CaSnWO6 (space group P-31c) / r2SCAN meta-GGA / maximum phonon frequency 790 cm^-1 / first moment of the normalized phonon density of states 366 cm^-1 / Debye temperature θ$_{D}$ from the average phonon frequency 701 K / largest phonon band gap 60 cm^-1 / zero-point energy (ZPE) 68.0 meV/atom / specific heat c$_{v}$ at 298 K 0.385 kJ/(kg K)
BiTaO4 (space group Pnna) / r2SCAN meta-GGA / maximum phonon frequency 902 cm^-1 / first moment of the normalized phonon density of states 330 cm^-1 / Debye temperature θ$_{D}$ from the average phonon frequency 633 K / largest phonon band gap 0 cm^-1 / zero-point energy (ZPE) 61.3 meV/atom / specific heat c$_{v}$ at 298 K 0.259 kJ/(kg K)
CuMoF$_{6}$ (space group P$\bar{1}$, No. 2) / r²SCAN+U / maximum phonon frequency 672 cm^-1 / maximum ω$_{LO}$(Γ) 672 cm^-1 / first moment of the normalized phonon density of states 284 cm^-1 / Debye temperature θ$_{D}$ from the average phonon frequency 545 K / largest phonon band gap 26 cm^-1 / zero-point energy (ZPE) 52.8 meV/atom
AuRhSnS$_{3}$ (space group Cmcm, No. 63) / r2SCAN meta-GGA / maximum phonon frequency 389 cm^-1
NiVO$_{3}$ (space group P$\bar{1}$, No. 2) / r²SCAN+U / maximum phonon frequency 805 cm^-1 / maximum ω$_{LO}$(Γ) 805 cm^-1 / first moment of the normalized phonon density of states 381 cm^-1 / Debye temperature θ$_{D}$ from the average phonon frequency 731 K / largest phonon band gap 0 cm^-1 / zero-point energy (ZPE) 70.9 meV/atom
CaFe$_{2}$Si$_{2}$ (space group I4/mmm, No. 139) / r2SCAN meta-GGA / maximum phonon frequency 392 cm^-1 / first moment of the normalized phonon density of states 241 cm^-1 / Debye temperature θ$_{D}$ from the average phonon frequency 462 K / largest phonon band gap 40 cm^-1 / zero-point energy (ZPE) 44.8 meV/atom / specific heat c$_{v}$ at 298 K 0.531 kJ/(kg K)
Cs$_{2}$AgCl$_{3}$ (space group Pnma, No. 62) / r²SCAN+rVV10 / maximum phonon frequency 215 cm^-1 / maximum ω$_{LO}$(Γ) 213 cm^-1 / first moment of the normalized phonon density of states 98 cm^-1 / Debye temperature θ$_{D}$ from the average phonon frequency 189 K / largest phonon band gap 20 cm^-1 / zero-point energy (ZPE) 18.3 meV/atom
AgMn$_{2}$InTe$_{4}$ (space group I$\bar{4}$2m, No. 121) / r²SCAN+rVV10 / maximum phonon frequency 207 cm^-1 / maximum ω$_{LO}$(Γ) 207 cm^-1 / first moment of the normalized phonon density of states 116 cm^-1 / Debye temperature θ$_{D}$ from the average phonon frequency 222 K / largest phonon band gap 27 cm^-1 / zero-point energy (ZPE) 21.5 meV/atom
Cu$_{2}$GaAlSe$_{4}$ (space group I$\bar{4}$, No. 82) / r2SCAN meta-GGA / maximum phonon frequency 366 cm^-1 / maximum ω$_{LO}$(Γ) 366 cm^-1 / first moment of the normalized phonon density of states 171 cm^-1 / Debye temperature θ$_{D}$ from the average phonon frequency 328 K / largest phonon band gap 85 cm^-1 / zero-point energy (ZPE) 31.8 meV/atom
BaZnCl$_{4}$ (space group Pnna, No. 52) / r²SCAN+rVV10 / maximum phonon frequency 318 cm^-1 / maximum ω$_{LO}$(Γ) 317 cm^-1 / first moment of the normalized phonon density of states 146 cm^-1 / Debye temperature θ$_{D}$ from the average phonon frequency 279 K / largest phonon band gap 69 cm^-1 / zero-point energy (ZPE) 27.1 meV/atom
PtSn$_{4}$ (space group Ccce, No. 68) / r2SCAN meta-GGA / maximum phonon frequency 154 cm^-1 / first moment of the normalized phonon density of states 102 cm^-1 / Debye temperature θ$_{D}$ from the average phonon frequency 196 K / largest phonon band gap 0 cm^-1 / zero-point energy (ZPE) 19.0 meV/atom / specific heat c$_{v}$ at 298 K 0.182 kJ/(kg K) [experiment: Debye temperature = 210 K (orthorhombic PtSn4-type, single crystal, calorimetric, specific heat)]
K3V(O2)4 (space group I-42m) / r2SCAN meta-GGA / maximum phonon frequency 965 cm^-1 / first moment of the normalized phonon density of states 334 cm^-1 / Debye temperature θ$_{D}$ from the average phonon frequency 641 K / largest phonon band gap 282 cm^-1 / zero-point energy (ZPE) 62.2 meV/atom / specific heat c$_{v}$ at 298 K 0.792 kJ/(kg K)
Bi$_{2}$MgMnO$_{6}$ (space group R3, No. 146) / r²SCAN+U / maximum phonon frequency 684 cm^-1 / maximum ω$_{LO}$(Γ) 683 cm^-1 / first moment of the normalized phonon density of states 328 cm^-1 / Debye temperature θ$_{D}$ from the average phonon frequency 630 K / largest phonon band gap 29 cm^-1 / zero-point energy (ZPE) 61.0 meV/atom
C$_{5}$H$_{4}$CuN$_{3}$O (space group Pnma, No. 62) / r²SCAN+rVV10 / maximum phonon frequency 3193 cm^-1 / first moment of the normalized phonon density of states 966 cm^-1 / Debye temperature θ$_{D}$ from the average phonon frequency 1854 K / largest phonon band gap 957 cm^-1 / zero-point energy (ZPE) 179.7 meV/atom / specific heat c$_{v}$ at 298 K 0.846 kJ/(kg K)
Ba4GaSbO8 (space group Cmmm) / r2SCAN meta-GGA / maximum phonon frequency 680 cm^-1 / first moment of the normalized phonon density of states 273 cm^-1 / Debye temperature θ$_{D}$ from the average phonon frequency 524 K / largest phonon band gap 0 cm^-1 / zero-point energy (ZPE) 50.8 meV/atom / specific heat c$_{v}$ at 298 K 0.338 kJ/(kg K)
RbYTe$_{2}$ (space group P6$_{3}$/mmc, No. 194) / r²SCAN+rVV10 / maximum phonon frequency 195 cm^-1 / first moment of the normalized phonon density of states 98 cm^-1 / Debye temperature θ$_{D}$ from the average phonon frequency 189 K / largest phonon band gap 0 cm^-1 / zero-point energy (ZPE) 18.3 meV/atom / specific heat c$_{v}$ at 298 K 0.227 kJ/(kg K)